Na4BrCl3 (Amm2) by DFT (PBEsol) => conduction-band effective mass 0.47 mₑ
Sc₂(SeO₃)(SeO₄)(TeO₃) (P2₁/c) by r2SCAN meta-GGA => conduction-band effective mass 5.30 mₑ
Te₄SbAs₃I₄ (Cm) by HSE06+D3(BJ) => conduction-band effective mass 0.23 mₑ
SrMg30ZnO32 (P4/mmm) by r2SCAN meta-GGA => conduction-band effective mass 0.37 mₑ
In₂B₃N₅ (I4̄m2), at p = 4 GPa by r2SCAN meta-GGA => conduction-band effective mass 0.24 mₑ
C₁₂H₂₂Cl₂CoN₂O₁₂ (P1̄) by r2SCAN+U+rVV10 => conduction-band effective mass 17.00 mₑ
Zn8S6TeSe (Pm) by DFT (PBEsol) => conduction-band effective mass 0.14 mₑ
Cm₂Tc₂O₇ (Fd3̄m) by r2SCAN meta-GGA => conduction-band effective mass 2.90 mₑ
NaAlP₂S₆ (Fdd2) by r2SCAN meta-GGA => conduction-band effective mass 0.88 mₑ
Cs2MgSiS4 (Fddd) by r2SCAN+rVV10 => conduction-band effective mass 0.36 mₑ
BaTiSi₂O₇ (C2) by r2SCAN meta-GGA => conduction-band effective mass 20.00 mₑ
Na₉ScMo₆O₂₄ (R3̄) by r2SCAN meta-GGA => conduction-band effective mass 22.00 mₑ
Ra₃Te₂Se (P3̄m1) by r2SCAN+rVV10 => conduction-band effective mass 0.41 mₑ
stibnite-type Bi₂S₃ by rev-vdW-DF2 => conduction-band effective mass 0.50 mₑ [measured: electron mass = 0.76 m_e (polycrystal, 3.4e+19 carriers per cm³, 295 K)]
Pb₂SCl₂ (P3̄m1) by r2SCAN+rVV10 => conduction-band effective mass 0.44 mₑ
stronadelphite (Sr₅(PO₄)₃F) by r2SCAN meta-GGA => conduction-band effective mass 0.50 mₑ